Computed values

Calculations on MoTe$_2$ (space group C2/m) with PBEsol yield a formation energy of -0.27 eV/atom. As measured, MoTe2 (P21/m) has a formation enthalpy of -84 kJ/mol (powder, 298.15 K, quoted from O'Hare and Hope).
Calculations on HfSiC$_2$ (space group P3m1) (uniaxial [1$\bar{1}$00] strain of +3%) with PBE yield a volume of 13.4 Å³ per atom.
With PBE, we obtain for Ru$_2$GeHf (space group P4/mmm) a lowest q = 0 optical phonon frequency ν$_{opt}$ (minus sign if imaginary) of 118.8 cm-1.
Calculations on Cu3PaTe4 (space group P-43m) with r²SCAN+rVV10 yield a crystal density of 6.89 g/cm3, an energy relative to competing phases of 216 meV/atom and an energy of cohesion of 3.91 eV/atom.
With r2SCAN, we obtain for CaPb3 (space group Pm-3m) a net spin moment of 0.00 μ_B/atom.
With PBE, we obtain for HgZnS$_2$ (space group P3m1) (biaxially strained by +2% in the (11$\bar{2}$0) plane) a hole eff. mass (directional harmonic avg.) of 0.167 m0.
Calculations on Cd$_3$F$_2$Br$_4$(100) (space group I4/mmm) (12.2 Å slab) with PBE yield a surface electron affinity (EA) of 5.23 eV.
Calculations on V$_3$GeB$_5$ (space group P$\bar{3}$m1) with a learned potential, on a structure that the potential relaxed and DFT didn't yield a volume after relaxation with a machine-learning interatomic potential instead of DFT of 9.04 Å³ per atom, a ΔE$_f$ with both energy and relaxation from an ML potential instead of DFT of -0.623 eV/atom and a machine-learned force field energy above the hull of competing phases (MLFF-optimised geometry, not optimised by DFT) of 51 meV/atom.
Calculations on rocksalt SrS (at 8 GPa) with HSE06 yield a calculated bandgap energy of 3.11 eV. As measured, SrS (Fm-3m) at ambient pressure has a band gap of 4.1 eV (298 K).
Calculations on Na$_2$NbWO$_5$N (space group Pc) with r²SCAN+rVV10 (remark: without LO-TO splitting) yield a highest optical phonon frequency at Γ of 1083 cm-1.
With PBEsol+DMFT at 600 K with a fixed double counting, we obtain for Re$_3$MnRu (space group C2/m) (double counting: fixed, kelvin: 600) a magnetic-ion contribution to the states at the poorer edge of the DMFT gap (0 if there is no gap or a wide band sets it) of 0.0 %.
With PBEsol, we obtain for a neutral P interstitial in GaAl5P3As3 (space group P3m1) (48-atom cell) (remark: doubtful: two programs disagree under PBEsol) a calculated maximum bandgap in the neighbourhood of the Fermi energy of 0.308 eV.